| formula | symmetry | theory | remark | formation energy [eV/atom] | experiment |
|---|---|---|---|---|---|
| Y₂NiAu | Amm2 | r2SCAN | - | -0.64 | - |
| LaBTeO₅ | Pbca | r2SCAN | - | -2.52 | - |
| CoRuS4 | P21/c | r2SCAN | - | -0.57 | - |
| TiSb₁₂O₂₀ | I23 | r2SCANh | - | -1.48 | - |
| zinc titanium nitride | I4̄2d | LDA | doubtful: it includes the strain energy of another functional's geometry | -1.11 | - |
| Y₃RhPd₂Ga₃ | P6̄2m | PET-OMAD-S (machine-learned potential) | - | -0.90 | - |
| silver aluminium oxide | I4̄2d | PBEsol | - | -1.88 | - |
| cubic europous fluoride | - | r2SCAN | - | -4.09 | formation enthalpy = -1188 kJ/mol |
| Ni₂Pd₆Cu₃ | P1̄ | r2SCAN | - | -0.03 | - |
| LaBi₃Cr₄O₁₂ | Pm | r2SCAN+U | - | -2.19 | - |
| EuGe₂P₂ | R3̄m | r2SCAN+rVV10 | doubtful: it includes the strain energy of another functional's geometry | -0.52 | - |
| Mn₂Ni | Immm | r2SCAN | - | -0.20 | - |
| TaNi₄RhTe₂ | I4/mmm | r2SCAN | - | -0.37 | - |
| NaCuC₂ | P4/mmm | r2SCAN+D3(BJ) | - | 0.29 | - |
| RbAgTe | Pmma | r2SCAN+rVV10 | - | -0.68 | - |
| Y₂GaAl₅ | I4/mmm | r2SCAN | - | -0.45 | - |
| ZrTaB2 | Amm2 | r2SCAN | - | -0.79 | - |
| ScIr₆Al₅ | Immm | r2SCAN | - | -1.05 | - |
| Be₅Sb₂Te₄ | I4̄m2 | r2SCAN+rVV10 | - | -0.32 | - |
| K₂AlOHF₅ | P2 | r2SCAN | - | -2.91 | - |
| Zr₅Ni₄P₄ | I4/m | r2SCAN | - | -1.12 | - |
| o-terbium manganite | - | r2SCAN+U | - | -3.06 | - |
| La₆Ge₂PS₃ | C2/m | r2SCAN+rVV10 | - | -1.89 | - |
| Ti5Pd3 | P4/mmm | r2SCAN | - | -0.46 | - |
| tetraarsenic triselenide | Pnma | HSE06+D3 | - | -0.03 | - |
| hafnium indium carbide MAX phase | - | LDA | - | -0.79 | - |
| rhombohedral BaCeO3 | R-3c | r2SCANh | - | -3.43 | BaCeO3 (Pnma): formation enthalpy = -1690 kJ/mol (298.15 K, solution calorimetry in HCl + KI) |
| LaNi₂Ga₂ | P4/nmm | r2SCAN | - | -0.57 | - |
| CuMnGaTe4 | P4122 | r2SCAN+rVV10 | - | -0.27 | - |
| Mn₄CoSiB₂ | I4/mcm | r2SCAN | - | -0.39 | - |
| Magnéli phase V5O9 | P-1 | revPBE+D3 | - | -2.20 | formation enthalpy = -3380.4 kJ/mol (298 K) |
| TlNbOCl₄ | C2 | r2SCAN+rVV10 | - | -1.80 | - |